Calculated properties

compound	symmetry	system	functional	remark	result	experiment
Pd$_4$Au$_3$Al$_2$	C2/m	-	r²SCAN	-	ω$_p$ 5.87 eV; √⟨v_F²⟩ 8.09 ×10⁵ m/s; electrical resistivity times electron MFP 12.2 ×10⁻¹⁶ Ω m²; plasma frequency along the direction where it is lowest 4.37 eV; highest plasma frequency ω$_p$ in any direction 7.04 eV; ρ × λ (best axis) 8.97 ×10⁻¹⁶ Ω m²	-
BaPdPtO$_6$	P312	at 300 K	r²SCAN	-	phononic part of the thermal conductivity 5.9 W/m·K; isotopically pure lattice thermal conductivity 6.0 W/m·K; κ$_L$ at 100 nm grain size 4.6 W/m·K; lattice contribution to the thermal diffusivity 2.8 mm²/s; isochoric heat capacity per unit volume 2.09 MJ/(m³ K); heat-capacity-weighted relative anharmonic linewidth (% of phonon frequency) 1.1	-
InAl$_4$N$_2$P$_3$	R3m	-	evGW0@r²SCAN	-	calculated energy gap 0.94 eV	-
CsTmCdTe3	Cmcm	-	rVV10	-	E$_f$ -1.05 eV/atom	-
cubic perovskite KMgF$_3$	-	$\mathrm{F_{i}}$	HSE06	-	(+/0) charge transition level above the VBM 0.50 eV; (+/0) charge transition level below the CBM 9.11 eV; (0/-) charge transition level above the VBM 3.12 eV; (0/-) charge transition level below the CBM 6.49 eV	-
PbAcAg$_2$F$_8$	P$\bar{1}$	-	r²SCAN	-	principal component of the electric field gradient at the silver site -5.06 ×10²¹ V/m²; silver electric field gradient (EFG) asymmetry parameter 0.88; principal component of the electric field gradient at the lead site 4.84 ×10²¹ V/m²; lead electric field gradient (EFG) asymmetry parameter 0.86; principal component of the electric field gradient at the actinium site -8.82 ×10²¹ V/m²; actinium electric field gradient (EFG) asymmetry parameter 0.71	-
RhAl$_2$	Fm$\bar{3}$m	-	TASK	-	density of states within about 0.4 eV of the Fermi energy 0.402 states/eV per atom	-
Ba$_4$Au$_5$Ge$_3$	Cm	-	r²SCAN	-	number of electrons in occupied 5p states per Ba atom 6.0; Ba 5p-band center vs. E$_F$ (occupied states) -13.83 eV; number of electrons in occupied 5d states per Au atom 9.8; Au 5d-band center vs. E$_F$ (occupied states) -4.59 eV; number of electrons in occupied 4s states per Ge atom 1.7; Ge 4s-band center vs. E$_F$ (occupied states) -8.20 eV	-
Ag$_{12}$ZnAl$_6$	R$\bar{3}$	-	r²SCAN	-	density of states at the Fermi energy 0.24 per eV per atom	-
CuZnAl	Pnma	-	r²SCAN	-	optical reflectivity R at 450 nm 59 %; optical reflectivity R at 550 nm 61 %; optical reflectivity R at 633 nm 70 %; optical reflectivity R at 650 nm 71 %	-
YNi$_3$AlB	P6/mmm	-	r²SCAN	-	density of states at the Fermi energy 0.63 per eV per atom	-
Cu2ZnGeTe4	I-4	-	r²SCAN+rVV10	-	density of states at the Fermi energy including spin-orbit interaction 0.02 per eV per atom	-
La3Ga	Pm-3m	-	r²SCAN	-	critical temperature T$_c$ (Coulomb pseudopotential μ* = 0.10) 18 K; critical temperature T$_c$ (Coulomb pseudopotential μ* = 0.16) 15 K	-
MnPO$_4$	C2/c	-	r²SCAN+U	-	magnetic Curie temperature 37 K; T$_{MFA}$ 46 K; Weiss temperature 46 K; bandwidth of the spin-wave dispersion 10 meV; spin wave stiffness D 22 meV Å²; exchange stiffness coefficient 0.53 pJ/m	MnPO4 (phase not stated): Curie-Weiss temperature = -53 K
In2Ga4AlP7	Imm2	+2% uniaxial strain along [100], other dimensions held	r²SCAN	without LO-TO splitting	highest Γ-point phonon frequency 441 1/cm	-
CaV2O(PO4)2	Pnma	-	r²SCAN+U	-	V/N 12.0 Å³ per atom	volume = 11.91 Å³/atom (diffraction)